Computed values

PtGeS (Pca2₁, #29)
functional: r2SCAN
centre wavenumber of the strongest Raman band: 231 1/cm
percentage of the total Raman spectral area in the strongest line: 9
scattering efficiency of the strongest Raman-active phonon: 800 ×10⁻⁹ per cm per sr
sum of the scattering efficiencies of all Raman lines: 8500 ×10⁻⁹ per cm per sr
Tr(ε∞)/3: 15.80

AgHgVO₄ (C2, #5)
functional: r2SCAN
centre wavenumber of the strongest Raman band: 853 1/cm
percentage of the total Raman spectral area in the strongest line: 13
scattering efficiency of the strongest Raman-active phonon: 490 ×10⁻⁹ per cm per sr
sum of the scattering efficiencies of all Raman lines: 3900 ×10⁻⁹ per cm per sr
Tr(ε∞)/3: 5.05

ZnTiSb₂O₆ (P1, #1)
functional: r2SCAN
centre wavenumber of the strongest Raman band: 69 1/cm
percentage of the total Raman spectral area in the strongest line: 22
scattering efficiency of the strongest Raman-active phonon: 580 ×10⁻⁹ per cm per sr
sum of the scattering efficiencies of all Raman lines: 2600 ×10⁻⁹ per cm per sr
Tr(ε∞)/3: 4.99

Ca2ZnSb2 (Cmc21)
functional: r²SCAN+rVV10 and r²SCAN
centre wavenumber of the strongest Raman band: 82 1/cm
percentage of the total Raman spectral area in the strongest line: 33
scattering efficiency of the strongest Raman-active phonon: 5100 ×10⁻⁹ per cm per sr
sum of the scattering efficiencies of all Raman lines: 16000 ×10⁻⁹ per cm per sr
Tr(ε∞)/3: 11.09

LaYO₂(O₂) (Cm, #8)
functional: r2SCAN
centre wavenumber of the strongest Raman band: 853 1/cm
percentage of the total Raman spectral area in the strongest line: 57
scattering efficiency of the strongest Raman-active phonon: 590 ×10⁻⁹ per cm per sr
sum of the scattering efficiencies of all Raman lines: 1000 ×10⁻⁹ per cm per sr
Tr(ε∞)/3: 4.04

BeCdGe₂As₄ (I4̄, #82)
functional: r2SCAN
centre wavenumber of the strongest Raman band: 181 1/cm
percentage of the total Raman spectral area in the strongest line: 25
scattering efficiency of the strongest Raman-active phonon: 16000 ×10⁻⁹ per cm per sr
sum of the scattering efficiencies of all Raman lines: 62000 ×10⁻⁹ per cm per sr
Tr(ε∞)/3: 13.04

stillwellite-type PrGeBO₅ (P3₁, #144)
functional: r2SCAN
centre wavenumber of the strongest Raman band: 401 1/cm
Tr(ε∞)/3: 3.43

2H-silicon carbide (P6₃mc, #186)
functional: r2SCAN
centre wavenumber of the strongest Raman band: 773 1/cm
percentage of the total Raman spectral area in the strongest line: 50
scattering efficiency of the strongest Raman-active phonon: 74 ×10⁻⁹ per cm per sr
sum of the scattering efficiencies of all Raman lines: 150 ×10⁻⁹ per cm per sr
Tr(ε∞)/3: 6.59
experimental value: electronic permittivity 6.51 (in the basal plane, long-wavelength limit of Cauchy fit to measured indices)

Ga₃VO₇ (R3m, #160)
functional: r2SCAN
centre wavenumber of the strongest Raman band: 1014 1/cm
percentage of the total Raman spectral area in the strongest line: 26
scattering efficiency of the strongest Raman-active phonon: 140 ×10⁻⁹ per cm per sr
sum of the scattering efficiencies of all Raman lines: 540 ×10⁻⁹ per cm per sr
Tr(ε∞)/3: 3.88

TeSe (P1, #1)
functional: r²SCAN+rVV10 and r²SCAN
centre wavenumber of the strongest Raman band: 165 1/cm
percentage of the total Raman spectral area in the strongest line: 25
scattering efficiency of the strongest Raman-active phonon: 220000 ×10⁻⁹ per cm per sr
sum of the scattering efficiencies of all Raman lines: 870000 ×10⁻⁹ per cm per sr
Tr(ε∞)/3: 18.39

ZnAl2Te4 (I-4)
functional: r²SCAN+rVV10 and r²SCAN
centre wavenumber of the strongest Raman band: 106 1/cm
percentage of the total Raman spectral area in the strongest line: 60
scattering efficiency of the strongest Raman-active phonon: 3900 ×10⁻⁹ per cm per sr
sum of the scattering efficiencies of all Raman lines: 6500 ×10⁻⁹ per cm per sr
Tr(ε∞)/3: 7.37

YInTeS (R3m, #160)
functional: r²SCAN+rVV10 and r²SCAN
centre wavenumber of the strongest Raman band: 146 1/cm
percentage of the total Raman spectral area in the strongest line: 39
scattering efficiency of the strongest Raman-active phonon: 7400 ×10⁻⁹ per cm per sr
sum of the scattering efficiencies of all Raman lines: 19000 ×10⁻⁹ per cm per sr
Tr(ε∞)/3: 9.31

LaGa₃(BO₃)₄ (R32, #155)
functional: r2SCAN
centre wavenumber of the strongest Raman band: 374 1/cm
percentage of the total Raman spectral area in the strongest line: 13
scattering efficiency of the strongest Raman-active phonon: 6.9 ×10⁻⁹ per cm per sr
sum of the scattering efficiencies of all Raman lines: 51 ×10⁻⁹ per cm per sr
Tr(ε∞)/3: 3.40

CdZn4O5 (I-4m2)
functional: r2SCAN
centre wavenumber of the strongest Raman band: 538 1/cm
percentage of the total Raman spectral area in the strongest line: 85
scattering efficiency of the strongest Raman-active phonon: 4100 ×10⁻⁹ per cm per sr
sum of the scattering efficiencies of all Raman lines: 4800 ×10⁻⁹ per cm per sr
Tr(ε∞)/3: 5.18